## ScAlO₃ in R3c
PET-OMAD-S (machine-learned potential) results
minimum optical phonon frequency ω_min at the Γ point (imaginary modes negative): 236.2 cm⁻¹
direction-averaged CLTE at 300 K: 5.436 ppm/°C
Grüneisen coefficient at a temperature of 300 K: 0.952
CP(T = 300 K): 89.75 J/(mol K)
standard entropy at 298.15 K: 70.00 J/(mol K)
observed: ScAlO3 (Pnma): linear thermal expansion coefficient 9 10⁻⁶/K (283 to 1373 K, high-temperature X-ray powder diffraction)

## NbPtSi in Pnma
PBEsol results
minimum optical phonon frequency ω_min at the Γ point (imaginary modes negative): 82.61 cm⁻¹
direction-averaged CLTE at 300 K: 7.561 ppm/°C
Grüneisen coefficient at a temperature of 300 K: 2.107
CP(T = 300 K): 69.51 J/(mol K)
standard entropy at 298.15 K: 89.79 J/(mol K)

## Mg₂Ni₃Si Laves phase
PBEsol results
minimum optical phonon frequency ω_min at the Γ point (imaginary modes negative): 125.9 cm⁻¹
direction-averaged CLTE at 300 K: 11.53 ppm/°C
linear thermal expansivity normal to the c-axis at 300 K: 12.57 ppm/°C
linear thermal expansivity along c at 300 K: 9.441 ppm/°C
Grüneisen coefficient at a temperature of 300 K: 1.637
CP(T = 300 K): 138.30 J/(mol K)

## Hf₂Nb₂CN₃ in Pmmm
PBEsol results
minimum optical phonon frequency ω_min at the Γ point (imaginary modes negative): 114.8 cm⁻¹
direction-averaged CLTE at 300 K: 5.650 ppm/°C
Grüneisen coefficient at a temperature of 300 K: 1.727
CP(T = 300 K): 158.00 J/(mol K)
standard entropy at 298.15 K: 168.08 J/(mol K)